Q: What does r²SCAN give for AcO3PdRb (C2/m, #12)?
A: The elastic stiffness constant C44 is 25.0 GPa, the elastic stiffness constant C55 is 25.4 GPa, the elastic stiffness constant C66 is 45.5 GPa, the elastic stiffness constant C15 is 8.1 GPa, the elastic stiffness constant C25 is -0.3 GPa and the elastic stiffness constant C35 is -2.5 GPa.

In the lab, Mg3Sb2 (P-3m1) shows a formation enthalpy of -240 kJ/mol (298 K, thermochemical tables).
Q: What does r2SCAN+rVV10 give for Mg3Sb2 (I-42d, #122)?
A: The enthalpy of formation is -0.49 eV per atom.

Task: estimate the r2SCAN+rVV10 with HSE06 band edges result for a S_Cl center in C21H14BrClN2 (P-1, #2) (remark: Its formation energy is below zero at every Fermi level, so either the crystal takes up this defect in bulk, or a competing phase that would limit it isn't listed).
Answer: E_ZPL (hole capture, initial charge -1) 2.19 eV, dFC (hole capture, initial charge state -1) 0.13 eV, mean phonon energy Eph for capture of a hole by the -1 charge state 81 meV, classical activation energy for non-radiative capture of a hole by the defect with charge -1 7.91 eV, free-to-bound emission peak (radiative hole capture, initial q = -1) 2.06 eV and free-to-bound emission linewidth at 300 K (hole capture in charge state -1) 0.26 eV

Q: What does r²SCAN give for GaP3Se4Y8 (R-3m, #166)?
A: The elastic stiffness constant C11 is 147 GPa, the elastic stiffness constant C12 is 40.3 GPa, the elastic stiffness constant C13 is 51.5 GPa, the elastic stiffness constant C33 is 132 GPa, the elastic stiffness constant C44 is 65.3 GPa and the elastic stiffness constant C14 is -18.4 GPa.

Q: What does r2SCAN+rVV10 give for R-3m NaScO2(0001) on P63/mmc MoSe2(0001)?
A: The interface separation energy is 0.362 J m⁻², the minimum distance across the interface d_min is 3.10 Å and the interface dipole barrier is -1.60 eV.

Task: estimate the r²SCAN result for CuSiTi (Pnma, #62).
Answer: atomic volume 13.6 Å3/atom

Task: estimate the r²SCAN result for Se3Y2 (Ia-3, #206).
Answer: bulk modulus 56 GPa

Q: What does r2SCAN+rVV10 give for sillenite Bi12GeO20(100) deposited on orthorhombic Ca3VN3(100)?
A: The interface separation energy is 1.41 J m⁻², the minimum distance across the interface d_min is 2.21 Å and the interface dipole barrier is 1.74 eV.